## Pb(PF₆)₂ (space group P-4m2)
r2SCAN+rVV10 results
mean atomic volume: 14.0 A^3/atom

## ZrH₂Te (space group R3m)
r2SCAN meta-GGA results
mean atomic volume: 14.2 A^3/atom

## MgHf₄Zr₅ (space group P4/mmm)
r2SCAN meta-GGA results
mean atomic volume: 22.9 A^3/atom

## Am₂Zr₂O₇ pyrochlore
r2SCAN meta-GGA results
mean atomic volume: 13.8 A^3/atom

## BAl₆P₂As₅ (space group Imm2), +0.5% biaxial strain in the (001) plane
GFN1-xTB (tight binding) results
mean atomic volume: 20.3 A^3/atom

## TlSbF6 (space group R-3m)
r2SCAN meta-GGA results
mean atomic volume: 16.7 A^3/atom

## PbO₂ (space group I4₁/amd)
HSE06 hybrid DFT results
mean atomic volume: 15.7 A^3/atom
observed: PbO2 (P42/mnm): volume 13.88 Å³/atom (diffraction)

## Mg3CuGa3Ge2 (space group P-62m)
HSE06 hybrid DFT results
mean atomic volume: 17.7 A^3/atom

## tremolite (Ca₂Mg₅Si₈O₂₂(OH)₂)
r2SCAN0 results
mean atomic volume: 10.9 A^3/atom
observed: volume 11.04 Å³/atom (diffraction)

## KRbSe2O8F2 (space group P1), -1% biaxial strain in the (010) plane
HSE06 hybrid DFT results
mean atomic volume: 17.6 A^3/atom

## FeRhIrPd (space group P4mm)
r2SCAN meta-GGA results
mean atomic volume: 13.8 A^3/atom

## Ti3NiPd3As4 (space group Pm)
r2SCAN meta-GGA results
mean atomic volume: 16.2 A^3/atom